Calculated properties

Q: What does r²SCAN+rVV10 give for Cs2NaLuBi2 in Ibam, No. 72?
A: The nearest neighbours (Lu–Bi) is 3.04 Å, the nearest neighbours (Na–Bi) is 3.28 Å and the nearest neighbours (Cs–Bi) is 3.97 Å.

Q: What does r2SCAN meta-GGA give for La2NiPdAs2 in P-6m2, No. 187?
A: The field gradient Vzz (La) is -2.12 ×10²¹ V/m², the field gradient's asymmetry (La) is 0.00, the quadrupole coupling size (La) is 10.6 MHz, the highest NQR line (La) is 2.26 MHz, the field gradient Vzz (Ni) is 6.14 ×10²¹ V/m² and the field gradient's asymmetry (Ni) is 0.00.

Q: What does r²SCAN+rVV10 give for BiSn4Te3 in I4/mmm, No. 139?
A: The density is 7.07 g/cm³, the energy above competing phases is 40 meV/atom, the cohesive energy is 3.16 eV/atom and the states at Fermi level is 0.42 per eV per atom.

Task: estimate the r²SCAN with HSE06's shift result for amorphous In38Zn37Al25 oxide (remark: a learned potential made the glass).
Answer: refractive index at 633 nm 1.967

Task: estimate the r2SCAN meta-GGA result for BiAuO3 in Pbcm, No. 57.
Answer: electron Frohlich coupling 2.25, electron polaron binding 79 meV, electron polaron mass 1.4 m_e, hole Frohlich coupling 2.31, hole polaron binding 81 meV and hole polaron mass 1.5 m_e

Q: What does r2SCAN meta-GGA give for HfPdCu2 in Pmmn, No. 59?
A: The elastic constant (C11) is 269 GPa, the elastic constant (C12) is 118 GPa, the elastic constant (C13) is 96.8 GPa, the elastic constant (C22) is 233 GPa, the elastic constant (C23) is 132 GPa and the elastic constant (C33) is 257 GPa.

Q: What does r²SCAN+D3 give for C15 TaV2 in Fd-3m?
A: The lattice constant a is 7.060 Å.
Experimentally, TaV2 (Fd-3m) has a = 7.16 Å (diffraction).

Task: estimate the r²SCAN with HSE06 band edges result for Se-site F in ordered ZnSe0.5S0.5 in R3m, No. 160.
Answer: zero phonon line (hole capture at charge -1) 1.67 eV, relaxation energy (hole capture at charge -1) 0.76 eV, emission peak if radiative (hole capture at charge -1) 0.91 eV and emission width at 300 K (hole capture at charge -1) 0.48 eV

Q: What does r2SCAN meta-GGA give for BaCu2Si2 in Cmcm, No. 63?
A: The colour CIELAB (L*) is 75, the colour CIELAB (a*) is 3, the colour CIELAB (b*) is 4 and the colour CIELAB (C*) is 5.

Task: estimate the DFT (PBEsol) result for NaBa7(O2)8 in I4mm, No. 107 (remark: the magnetic order is undecided).
Answer: net magnetic moment 0.04 μB/atom

Task: estimate the r²SCAN+rVV10 with HSE06 band edges result for a Pt monovacancy in PtOF2 in Pca21, No. 29 (remark: further charges may be stable).
Answer: relaxation energy (hole capture at charge -2) 0.18 eV and emission width at 300 K (hole capture at charge -2) 0.25 eV

Q: What does r²SCANh give for Bi2W2O9 in Pbcn?
A: The net magnetic moment is 0.00 μB/atom.

Task: estimate the r2SCAN meta-GGA result for a pair made of the N self-interstitial and N-site O in hexagonal gallium nitride.
Answer: binding energy (positive if they attract) (O_N(+1) + N_i(-1) → O_N–N_i(0)) 1.35 eV

Q: What does r2SCAN meta-GGA give for Y3Mg2TiS8 in R-3m (at 600 K)?
A: The median free path (heat carriers) is 52 nm, the median speed (heat carriers) is 2.8 km/s and the median lifetime (heat carriers) is 15 ps.

Task: estimate the PET-OMat-S (machine-learned potential) result for Sc4Ni in I4/m, No. 87.
Answer: formation energy -0.17 eV/atom

Q: What does r2SCAN meta-GGA give for Na4Ag2O in P4/nmm, No. 129?
A: The formation energy is -0.50 eV/atom.

Q: What does r2SCAN meta-GGA give for AgCd2AlS4 in I-42m, No. 121?
A: The mean Bader basin volume (Ag) is 22.8 Å³, the mean Bader basin volume (Cd) is 20.1 Å³, the mean Bader basin volume (Al) is 5.3 Å³ and the mean Bader basin volume (S) is 29.5 Å³.

Task: estimate the r2SCAN meta-GGA result for KLiN2H4S2O6 in P21, No. 4.
Answer: elastic constant (C44) 15.8 GPa, elastic constant (C55) 14.3 GPa, elastic constant (C66) 14.7 GPa, elastic constant (C15) 1.5 GPa, elastic constant (C25) 1.0 GPa and elastic constant (C35) 0.0 GPa

Task: estimate the r2SCAN meta-GGA result for TbAuSn in P63mc, No. 186.
Answer: interband ε2 (3 eV) 14 and interband ε2 (5 eV) 8.5

Q: What does DFT (PBEsol) give for Ba2TiPtO6 in Fm-3m, No. 225?
A: The Poisson's ratio (Hill average) is 0.275, the longitudinal speed of sound in a polycrystal is 6.200 km/s, the transverse speed of sound in a polycrystal is 3.452 km/s and the elastic Debye temperature is 491.1 K.

Task: estimate the r2SCAN meta-GGA result for YFe10Si2 in Immm.
Answer: volume 12.9 Å³/atom

Task: estimate the r2SCAN meta-GGA result for Sc6RhAs2 in P-62m.
Answer: mean Bader basin volume (Sc) 13.3 Å³, mean Bader basin volume (Rh) 37.2 Å³ and mean Bader basin volume (As) 32.4 Å³

Q: What does r2SCAN meta-GGA give for La3Ir2Zn3 in Cmcm, No. 63?
A: The interband ε2 (0.5 eV) is 83, the interband ε2 (0.75 eV) is 47, the interband ε2 (1 eV) is 32, the interband ε2 (1.25 eV) is 26, the interband ε2 (1.5 eV) is 22 and the interband ε2 (2 eV) is 20.

Task: estimate the r2SCAN meta-GGA result for Sc4GaN3 in P63/mmc, No. 194 (remark: metallic, and in good metals electrons carry most of the heat).
Answer: bulk over shear modulus 1.34, longitudinal sound speed 8.20 km/s, transverse sound speed 5.02 km/s, mean sound speed 5.54 km/s, Debye temperature 692 K and minimum lattice thermal conductivity 1.8 W/(m K)